Computed values

compound; symmetry; system; method; result; expt.
Hf1 N2 Zr1; P-6m2, #187; -; PET-OMAD-S (machine-learned potential); "lowest zone-center optical phonon frequency (negative if imaginary) 151.4 cm-1; linear CTE α_avg (300 K) 8.067 ppm/K; linear thermal expansivity normal to the c-axis at room temperature 6.458 ppm/K; αc at room temperature 11.28 ppm/K; Grüneisen constant γ at room temperature 2.032; heat capacity at constant pressure (300 K) 79.16 J/(mol K)"; -
L12 yttrium trialuminide (YAl3); -; -; r²SCAN; "lowest zone-center optical phonon frequency (negative if imaginary) 179.2 cm-1; linear CTE α_avg (300 K) 13.27 ppm/K; Grüneisen constant γ at room temperature 1.639; heat capacity at constant pressure (300 K) 93.40 J/(mol K); S at 298.15 K 106.44 J/(mol K)"; -
molybdenum phosphide (MoP); P63/mmc, #194; -; PBEsol; "lowest zone-center optical phonon frequency (negative if imaginary) 176.8 cm-1; linear CTE α_avg (300 K) 6.390 ppm/K; linear thermal expansivity normal to the c-axis at room temperature 6.448 ppm/K; αc at room temperature 6.274 ppm/K; Grüneisen constant γ at room temperature 1.745; heat capacity at constant pressure (300 K) 43.86 J/(mol K)"; -
barium molybdate (BaMoO4); I41/amd, #141; -; PBEsol; "lowest zone-center optical phonon frequency (negative if imaginary) 65.25 cm-1; ⟨ε∞⟩ 3.206; linear CTE α_avg (300 K) 4.765 ppm/K; Grüneisen constant γ at room temperature 0.459; heat capacity at constant pressure (300 K) 117.12 J/(mol K); S at 298.15 K 158.16 J/(mol K)"; BaMoO4 (I41/a): linear thermal expansion coefficient = 8.53 10⁻⁶/K (powder, 298 to 1273 K, high-temperature X-ray diffraction), heat capacity = 114.7 J/(mol K) (298 K), standard entropy = 144.3 J/(mol K) (298 K)
Ba1 F1 Mg1 Sb1; P4/nmm, #129; -; PBEsol; "lowest zone-center optical phonon frequency (negative if imaginary) 66.59 cm-1; linear CTE α_avg (300 K) 16.67 ppm/K; Grüneisen constant γ at room temperature 1.320; heat capacity at constant pressure (300 K) 96.40 J/(mol K); S at 298.15 K 146.12 J/(mol K)"; -
Ba1 Cu1 Sc1 Te3; Cmcm, #63; -; r²SCAN; "lowest zone-center optical phonon frequency (negative if imaginary) 43.91 cm-1; linear CTE α_avg (300 K) 16.21 ppm/K; Grüneisen constant γ at room temperature 1.511; heat capacity at constant pressure (300 K) 148.92 J/(mol K); S at 298.15 K 265.14 J/(mol K)"; -
Al2 As1 In2 P3; P-4m2, #115; -; PBEsol; "lowest zone-center optical phonon frequency (negative if imaginary) 58.25 cm-1; linear CTE α_avg (300 K) 3.968 ppm/K; Grüneisen constant γ at room temperature 0.555; heat capacity at constant pressure (300 K) 176.56 J/(mol K); S at 298.15 K 226.72 J/(mol K)"; -
Bi1 Co1 Ti1; F-43m, #216; -; PET-OMAD-S (machine-learned potential); "lowest zone-center optical phonon frequency (negative if imaginary) 207.8 cm-1; linear CTE α_avg (300 K) 8.872 ppm/K; Grüneisen constant γ at room temperature 1.574; heat capacity at constant pressure (300 K) 70.62 J/(mol K); S at 298.15 K 95.73 J/(mol K)"; -
Si7 Sn1; I-42m, #121; -; r²SCAN; "lowest zone-center optical phonon frequency (negative if imaginary) 117.4 cm-1; linear CTE α_avg (300 K) 2.989 ppm/K; Grüneisen constant γ at room temperature 0.501; heat capacity at constant pressure (300 K) 163.84 J/(mol K); S at 298.15 K 173.04 J/(mol K)"; -
Ag3 Pt1; P4/mmm, #123; -; PET-OMAD-S (machine-learned potential); "lowest zone-center optical phonon frequency (negative if imaginary) 75.20 cm-1; linear CTE α_avg (300 K) 13.27 ppm/K; Grüneisen constant γ at room temperature 2.252; heat capacity at constant pressure (300 K) 99.40 J/(mol K); S at 298.15 K 161.16 J/(mol K)"; -
O6 Pb1 Sn2 Sr1; Imm2, #44; -; PBEsol; "lowest zone-center optical phonon frequency (negative if imaginary) 50.28 cm-1; ⟨ε∞⟩ 5.327; linear CTE α_avg (300 K) 8.728 ppm/K; Grüneisen constant γ at room temperature 1.549; heat capacity at constant pressure (300 K) 210.1 J/(mol K); S at 298.15 K 257.7 J/(mol K)"; -
IrRh; P-6m2; -; r²SCAN; "lowest zone-center optical phonon frequency (negative if imaginary) 143.6 cm-1; linear CTE α_avg (300 K) 7.484 ppm/K; linear thermal expansivity normal to the c-axis at room temperature 6.695 ppm/K; αc at room temperature 9.063 ppm/K; Grüneisen constant γ at room temperature 2.533; heat capacity at constant pressure (300 K) 50.36 J/(mol K)"; -
N2 Ti1 Zr1; P-6m2, #187; -; PBEsol; "lowest zone-center optical phonon frequency (negative if imaginary) 212.0 cm-1; linear CTE α_avg (300 K) 6.231 ppm/K; linear thermal expansivity normal to the c-axis at room temperature 5.782 ppm/K; αc at room temperature 7.128 ppm/K; Grüneisen constant γ at room temperature 1.725; heat capacity at constant pressure (300 K) 75.60 J/(mol K)"; -
Al1 Pd1; P213, #198; -; PBEsol; "lowest zone-center optical phonon frequency (negative if imaginary) 130.6 cm-1; linear CTE α_avg (300 K) 10.47 ppm/K; Grüneisen constant γ at room temperature 1.973; heat capacity at constant pressure (300 K) 46.60 J/(mol K); S at 298.15 K 57.06 J/(mol K)"; -
Ba1 Sr2 Te3; P-3m1, #164; -; PBEsol; "lowest zone-center optical phonon frequency (negative if imaginary) 60.36 cm-1; linear CTE α_avg (300 K) 14.55 ppm/K; linear thermal expansivity normal to the c-axis at room temperature 14.71 ppm/K; αc at room temperature 14.23 ppm/K; Grüneisen constant γ at room temperature 1.399; heat capacity at constant pressure (300 K) 149.82 J/(mol K)"; -
Al1 As2 Ga2 P1; Cm, #8; -; r²SCAN; "lowest zone-center optical phonon frequency (negative if imaginary) 91.11 cm-1; linear CTE α_avg (300 K) 4.895 ppm/K; Grüneisen constant γ at room temperature 0.686; heat capacity at constant pressure (300 K) 134.04 J/(mol K); S at 298.15 K 170.28 J/(mol K)"; -
As1 Cd1 Ga1 S1; R3m, #160; -; r²SCAN; "lowest zone-center optical phonon frequency (negative if imaginary) 55.43 cm-1; linear CTE α_avg (300 K) 6.123 ppm/K; linear thermal expansivity normal to the c-axis at room temperature 6.308 ppm/K; αc at room temperature 5.753 ppm/K; Grüneisen constant γ at room temperature 0.756; heat capacity at constant pressure (300 K) 93.00 J/(mol K)"; -
D022-TiGa3; -; -; PBEsol; "lowest zone-center optical phonon frequency (negative if imaginary) 112.8 cm-1; linear CTE α_avg (300 K) 13.41 ppm/K; linear thermal expansivity normal to the c-axis at room temperature 14.00 ppm/K; αc at room temperature 12.23 ppm/K; Grüneisen constant γ at room temperature 1.759; heat capacity at constant pressure (300 K) 96.80 J/(mol K)"; -
Al5 As6 In1; R3, #146; -; r²SCAN; "lowest zone-center optical phonon frequency (negative if imaginary) 66.16 cm-1; linear CTE α_avg (300 K) 4.394 ppm/K; Grüneisen constant γ at room temperature 0.615; heat capacity at constant pressure (300 K) 268.0 J/(mol K); S at 298.15 K 341.3 J/(mol K)"; -
HfPbGe2O8; Cmmm; -; PET-OMAD-S (machine-learned potential); "lowest zone-center optical phonon frequency (negative if imaginary) 61.96 cm-1; linear CTE α_avg (300 K) 4.955 ppm/K; Grüneisen constant γ at room temperature 1.044; heat capacity at constant pressure (300 K) 230.4 J/(mol K); S at 298.15 K 230.3 J/(mol K)"; -
Al3 Ga1 Sb4; Cm, #8; -; PET-OMAD-S (machine-learned potential); "lowest zone-center optical phonon frequency (negative if imaginary) 45.16 cm-1; linear CTE α_avg (300 K) 3.237 ppm/K; Grüneisen constant γ at room temperature 0.371; heat capacity at constant pressure (300 K) 184.64 J/(mol K); S at 298.15 K 281.92 J/(mol K)"; -
MoSi2-type Ti2Pd; I4/mmm; -; PET-OMAD-S (machine-learned potential); "lowest zone-center optical phonon frequency (negative if imaginary) 157.3 cm-1; linear CTE α_avg (300 K) 11.77 ppm/K; Grüneisen constant γ at room temperature 1.925; heat capacity at constant pressure (300 K) 71.04 J/(mol K); S at 298.15 K 95.16 J/(mol K)"; -
InAl2N3; Cmc21; -; PBEsol; "lowest zone-center optical phonon frequency (negative if imaginary) 126.2 cm-1; linear CTE α_avg (300 K) 3.465 ppm/K; Grüneisen constant γ at room temperature 0.795; heat capacity at constant pressure (300 K) 100.80 J/(mol K); S at 298.15 K 84.90 J/(mol K)"; -
tungsten diboride (WB2); R-3m, #166; -; PBEsol; "lowest zone-center optical phonon frequency (negative if imaginary) 412.9 cm-1; linear CTE α_avg (300 K) 3.979 ppm/K; linear thermal expansivity normal to the c-axis at room temperature 4.091 ppm/K; αc at room temperature 3.753 ppm/K; Grüneisen constant γ at room temperature 1.364; heat capacity at constant pressure (300 K) 48.12 J/(mol K)"; WB2 (P63/mmc): linear thermal expansion coefficient = 4.2 10⁻⁶/K (along c, 300 K, high-temperature X-ray powder diffraction), linear thermal expansion coefficient = 3.6 10⁻⁶/K (in the basal plane, 300 K, high-temperature X-ray powder diffraction)
strontium stannate (SrSnO3); Cmcm, #63; -; PET-OMAD-S (machine-learned potential); "lowest zone-center optical phonon frequency (negative if imaginary) 86.50 cm-1; linear CTE α_avg (300 K) 9.446 ppm/K; Grüneisen constant γ at room temperature 1.437; heat capacity at constant pressure (300 K) 103.25 J/(mol K); S at 298.15 K 108.20 J/(mol K)"; -
Ir1 Mo1 Ti2; Fm-3m, #225; -; PBEsol; "lowest zone-center optical phonon frequency (negative if imaginary) 176.4 cm-1; linear CTE α_avg (300 K) 6.676 ppm/K; Grüneisen constant γ at room temperature 1.720; heat capacity at constant pressure (300 K) 94.64 J/(mol K); S at 298.15 K 114.32 J/(mol K)"; -
Al4PAs3; P-4m2; -; PET-OMAD-S (machine-learned potential); "lowest zone-center optical phonon frequency (negative if imaginary) 78.03 cm-1; linear CTE α_avg (300 K) 3.646 ppm/K; Grüneisen constant γ at room temperature 0.477; heat capacity at constant pressure (300 K) 174.88 J/(mol K); S at 298.15 K 212.56 J/(mol K)"; -
B4 Hf1 Ta1; P6/mmm, #191; -; r²SCAN; "lowest zone-center optical phonon frequency (negative if imaginary) 143.0 cm-1; linear CTE α_avg (300 K) 5.338 ppm/K; Grüneisen constant γ at room temperature 1.609; heat capacity at constant pressure (300 K) 98.70 J/(mol K); S at 298.15 K 88.08 J/(mol K)"; -
Ga1 La3 O1; Pm-3m, #221; -; PBEsol; "lowest zone-center optical phonon frequency (negative if imaginary) 80.20 cm-1; linear CTE α_avg (300 K) 10.13 ppm/K; Grüneisen constant γ at room temperature 1.398; heat capacity at constant pressure (300 K) 120.70 J/(mol K); S at 298.15 K 201.70 J/(mol K)"; -
Ba1 Ca1 Se2; R-3m, #166; -; PBEsol; "lowest zone-center optical phonon frequency (negative if imaginary) 95.01 cm-1; linear CTE α_avg (300 K) 14.40 ppm/K; linear thermal expansivity normal to the c-axis at room temperature 14.73 ppm/K; αc at room temperature 13.73 ppm/K; Grüneisen constant γ at room temperature 1.462; heat capacity at constant pressure (300 K) 98.60 J/(mol K)"; -
tantalum arsenide (TaAs); I41md, #109; P = 8 GPa; PBEsol; "lowest zone-center optical phonon frequency (negative if imaginary) 131.6 cm-1; linear CTE α_avg (300 K) 5.049 ppm/K; Grüneisen constant γ at room temperature 1.457; heat capacity at constant pressure (300 K) 46.20 J/(mol K); S at 298.15 K 57.60 J/(mol K)"; -
gallium(III) sulfide (Ga2S3); Imm2, #44; -; PET-OMAD-S (machine-learned potential); "lowest zone-center optical phonon frequency (negative if imaginary) 62.37 cm-1; linear CTE α_avg (300 K) 17.91 ppm/K; Grüneisen constant γ at room temperature 0.953; heat capacity at constant pressure (300 K) 113.05 J/(mol K); S at 298.15 K 145.85 J/(mol K)"; "Ga2S3 (Cc): standard entropy = 33.4 cal/(mol K) (298 K); Ga2S3 (monoclinic ordered metal-deficient zinc blende, Cc): heat capacity = 112.6 J/(mol K) (powder, 298 K, Tian-Calvet and relaxation calorimetry)"